Computed values

DFT (r2SCAN) predicts that CuHf3Si3 [No. 12] has an ω_p of 3.08 eV, a root-mean-square Fermi velocity of 4.24 ×10⁵ m/s, a ρ_0λ product of 23.1 ×10⁻¹⁶ Ω m², a lowest plasma frequency ω_p of 2.80 eV, a Drude plasma energy (maximum over directions) of 3.51 eV and a figure of merit ρλ along the optimal transport axis of 18.7 ×10⁻¹⁶ Ω m².
DFT (r2SCAN) gives Zn2SnSiAs4 [I-42m] a volume per atom of 23.2 Å^3/atom.
r2SCAN shifted to the HSE06 gap predicts that Pr2SbO5F [No. 14] has a long-wavelength refractive index of 1.95, an optical dielectric constant of 3.81, a n(589 nm) of 1.98, a birefringence in the long-wavelength limit of 0.028, a birefringence Δn at 589 nm of 0.029 and an Abbe no. of 46.
DFT (r2SCAN) predicts that ScRbO2 [No. 194] (remark: without LO-TO splitting) has a highest phonon wavenumber at q = 0 (without LO–TO splitting) of 601 1/cm.
r2SCAN+rVV10 predicts that TiSe5 [Cmcm] (at 600 K) has a median MFP of heat-carrying phonons of 8.9 nm, a median v_g (heat carriers) of 2.0 km s⁻¹ and a median heat-carrier lifetime of 4.4 ps.
the study of a defect (r2SCAN, against HSE06's band edges) predicts that Ru on Mg's site in Mg3CdS4 [P-43m] has a mid-gap defect formation energy in the most favourable chemical-potential limit of 2.53 eV.
DFT (r2SCAN) predicts that Rb3TiF7 [P4/mbm] has a volume per atom of 17.6 Å^3/atom. As measured, Rb3TiF7 (P4/mbm) has a volume of 18.28 Å³/atom (diffraction).
DFT (r2SCAN) gives AlW2Si [No. 99] a volume per atom of 14.6 Å^3/atom.
DFT (r2SCAN) gives Ta2O3(TeO3)2 [P21/c] a DOS effective mass m_d* of the conduction band of 3.6 m_e, an effective conduction band density of states (300 K) of 1.7e+20 cm⁻³, an energy offset of the second conduction band from the first of 0.00 eV, an effective mass of a hole (m*_h) of 9.9 m_e, a valence band DOS mass of 14 m_e and a N_v at 300 K of 1.3e+21 cm⁻³.
r2SCAN+rVV10 with HSE06 band edges predicts that a film of cubic LiBr(100) on tetragonal CuInS2(110), coincidence cell 2 has a hole barrier from the film into the substrate of -1.78 eV and an electron barrier from the substrate into the film of 3.17 eV.
DFT (r2SCAN) gives YFe2Zn [R3m] (remark: doubtful) a softest optical mode frequency at q = 0 (negative if unstable) of 94.27 1/cm.
r2SCAN+rVV10 predicts that InKS2 [No. 15] has an energy above hull (E_hull) of 0.0 meV per atom, a cohesive energy per atom of 3.59 eV per atom and a ρ_calc of 3.27 g/cc.
r2SCAN+rVV10 gives gamma-PdCl2 (calculated at 300 K) a lattice contribution to the thermal conductivity along a within one grain of size 100 nm of 1.6 W m-1 K-1, an intragrain lattice thermal conductivity along b for a grain size of 100 nm of 3.2 W m-1 K-1 and a κ_L ∥ c (within one 100 nm grain) of 7.4 W m-1 K-1.
hybrid DFT (HSE06) gives InAgPdCo [No. 47] (at the lattice parameters of PtPdAgIn) a calculated bandgap energy of 0.00 eV.
DFT (r2SCAN) gives AuPtCaSr [No. 216] a σ_abs/V for a small spherical nanoparticle in water at λ = 400–700 nm of 22 μm²/μm³ and a σ_abs/V for a small spherical nanoparticle in water at λ = 700–1350 nm of 11 μm²/μm³.
r2SCAN+rVV10 predicts that cubic Mg2Ge(110) covered by hexagonal CdS(10-10) has an interface separation energy of 0.764 J m⁻², a shortest interatomic distance across the interface of 2.40 Å and a potential step due to the interface dipole of 0.905 eV.